r²SCAN+rVV10 gives lithium cadmium gallium telluride (LiCd2GaTe4) [No. 121] a mass density of 5.26 g/cm^3, an energy relative to competing phases of 2 meV per atom and an energy of cohesion of 2.78 eV atom⁻¹.

r2SCAN predicts that Mg2CdZnS4 [I-42m] has a mass density of 3.29 g/cm^3, an energy relative to competing phases of 20 meV per atom and an energy of cohesion of 3.48 eV atom⁻¹.

r2SCAN gives Ti2Ni3Zn intermetallic [No. 164] a mass density of 7.35 g/cm^3, an energy relative to competing phases of 28 meV per atom, an energy of cohesion of 4.52 eV atom⁻¹ and a density of states at the Fermi level of 0.76 per eV per atom.

r2SCAN predicts that LiVOsSn [F-43m] has a mass density of 10.31 g/cm^3, an average distance from each atom to its closest neighbor of 2.677 Å, a unit-cell edge length a of 6.183 Å and a ⟨d⟩ from the Sn site to its 8 NNs of 2.677 Å.

r²SCAN+rVV10 gives SiYOxNy glass (Si:Y = 94:6, O:N = 52:48) (remark: a learned potential made the glass) a ρ of 2.90 g/cm^3.

r2SCAN predicts that K2Na9LiAl2As6 [P1] has a mass density of 2.77 g/cm^3, an energy relative to competing phases of 50 meV per atom and an energy of cohesion of 2.49 eV atom⁻¹.

PBEsol predicts that magnesium lithium titanium sulfide (MgLi2TiS4) [No. 121] has a mass density of 2.125 g/cm^3, an average distance from each atom to its closest neighbor of 2.325 Å, a unit-cell edge length a of 5.491 Å, a unit cell dimension c of 11.11 Å and a ⟨d⟩ from the Ti site to its 4 NNs of 2.260 Å.

r²SCAN+U predicts that calcium zinc iron oxide (Ca2ZnFeO6) [No. 148] has a mass density of 4.56 g/cm^3.

r²SCAN+rVV10 predicts that amorphous Si59Mg24P17 oxide (remark: a learned potential made the glass) has a ρ of 2.503 g/cm^3, a Young modulus of 69.324 GPa, a mean cationic coordination number ⟨CN⟩ of 4.146, an average bond length of 1.711 Å and a formation energy of -2.856 eV atom⁻¹.

r²SCAN+rVV10 predicts that Si0.89Ge0.11O2 glass (remark: a learned potential made the glass) has a ρ of 2.391 g/cm^3, a Young modulus of 65.360 GPa, a mean cationic coordination number ⟨CN⟩ of 4.005, an average bond length of 1.635 Å and a formation energy of -2.828 eV atom⁻¹.

PBEsol predicts that sodium lithium actinium phosphide (NaLi2AcP2) [No. 164] has a mass density of 4.564 g/cm^3, an average distance from each atom to its closest neighbor of 2.718 Å, a unit-cell edge length a of 4.368 Å, a unit cell dimension c of 7.176 Å and a ⟨d⟩ from the P site to its 10 NNs of 2.920 Å.

As measured, Mg (P63/mmc) has a density of 1.738 g/cm³ (at STP). r2SCAN gives Mg [No. 139] (remark: elastically unstable) a mass density of 1.79 g/cm^3.

r2SCAN predicts that gold chromium telluride (AuCrTe2) [No. 8] (remark: not the ground state) has a mass density of 8.031 g/cm^3, an average distance from each atom to its closest neighbor of 2.700 Å, a unit-cell edge length a of 7.150 Å, a lattice parameter b of 4.172 Å, a unit cell dimension c of 7.384 Å and a β angle of the conventional unit cell of 108.8 deg.

r2SCAN gives B29Fe71 glass (remark: a learned potential made the glass) a ρ of 7.178 g/cm^3, a mean coordination number (MCN) of 12.025, an average bond length of 2.415 Å and a formation energy of -0.023 eV atom⁻¹.

When PtBi2 (pyrite, Pa-3) is measured, the density is 13.526 g/cm³ (298 K). r²SCAN+D4 predicts that PtBi2 intermetallic [No. 157] has a mass density of 12.97 g/cm^3, an energy relative to competing phases of 56 meV per atom and a density of states at the Fermi level of 0.31 per eV per atom.

r2SCAN gives lead titanium fluoride (PbTiF6) [No. 225] (-1.5% axial strain in the [001] direction) a mass density of 3.837 g/cm^3, an average distance from each atom to its closest neighbor of 1.934 Å, a smallest first-neighbour distance of fluorine of 1.863 Å, a distance from fluorine to the furthest atom in its first coordination sphere of 1.872 Å and an average strain perpendicular to the loading direction of 0.146 %.

r²SCAN+rVV10 predicts that GaSnTaO6 [P-1] has a mass density of 7.80 g/cm^3, an energy relative to competing phases of 12 meV per atom and an energy of cohesion of 6.02 eV atom⁻¹.

r2SCAN predicts that NbWMoCr intermetallic [No. 216] has a mass density of 11.6 g/cm^3.

r2SCAN gives La2Ni4ZnGe3 [P-4m2] a mass density of 7.76 g/cm^3, an energy relative to competing phases of -4 meV per atom, an energy of cohesion of 4.59 eV atom⁻¹ and a density of states at the Fermi level of 0.60 per eV per atom.

r2SCAN gives TaNbRu4Pt2 [I4/mmm] a mass density of 15.02 g/cm^3, an average distance from each atom to its closest neighbor of 2.746 Å, a unit-cell edge length a of 5.538 Å, a unit cell dimension c of 7.699 Å and a ⟨d⟩ from the Pt site to its 12 NNs of 2.753 Å.

r2SCAN predicts that chromium carbide (Cr3C) [No. 63] has a mass density of 6.87 g/cm^3.

r²SCAN+rVV10 gives Sn0.74In0.19Si0.07O1.905 glass (remark: a learned potential made the glass) a ρ of 6.32 g/cm^3.

Measurements on ZrLi2O3 (C2/c) find a density of 4150 kg/m³, or 4.15 g/cm³ (298 K, theoretical density) and a = 5.422, b = 9.022, c = 5.419 Å (neutron powder diffraction, on the paper's own axes). r2SCAN gives m-ZrLi2O3 a mass density of 4.206 g/cm^3, an average distance from each atom to its closest neighbor of 2.076 Å, a unit-cell edge length a of 5.352 Å, a lattice parameter b of 9.037 Å, a unit cell dimension c of 5.384 Å and a β angle of the conventional unit cell of 111.8 deg.

r2SCAN predicts that potassium palladium tin selenide (K2Pd3SnSe6) [No. 166] has a mass density of 5.19 g/cm^3 and an energy of cohesion of 3.44 eV atom⁻¹.

r2SCAN predicts that CdZn4S5 [I-4] has a mass density of 4.31 g/cm^3, an energy relative to competing phases of 7 meV per atom and an energy of cohesion of 3.10 eV atom⁻¹.

r²SCAN+rVV10 predicts that chromium nitride (Cr3N2) [No. 139] has a mass density of 6.20 g/cm^3, an energy relative to competing phases of 87 meV per atom, an energy of cohesion of 4.83 eV atom⁻¹ and a density of states at the Fermi level of 0.10 per eV per atom.

r2SCAN gives vanadium rhodium germanide (VRh4Ge2) [No. 166] a mass density of 9.86 g/cm^3.

r²SCAN+U gives Fe2Li2Si4O11 [No. 2] a mass density of 3.28 g/cm^3 and an energy relative to competing phases of 5 meV per atom.

Measurements on NiSi2 (Fm-3m) find a density of 4.83 g/cm³. r2SCAN gives fluorite-type NiSi2 a mass density of 4.89 g/cm^3, an energy relative to competing phases of -30 meV per atom, an energy of cohesion of 5.01 eV atom⁻¹ and a density of states at the Fermi level of 0.27 per eV per atom.

r²SCAN+rVV10 gives silver gallium selenide (Ag3Ga4Se8) [No. 81] a mass density of 5.52 g/cm^3, an energy relative to competing phases of 37 meV per atom, an energy of cohesion of 3.37 eV atom⁻¹ and a density of states at the Fermi level of 0.52 per eV per atom.

r2SCAN gives chromium nitride (Cr5N6) [No. 193] a mass density of 5.96 g/cm^3.

a learned potential predicts that As56Te44 glass has a ρ of 5.265 g/cm^3, a total atom concentration of 32.318 atoms/nm³ and an average CN of 2.667.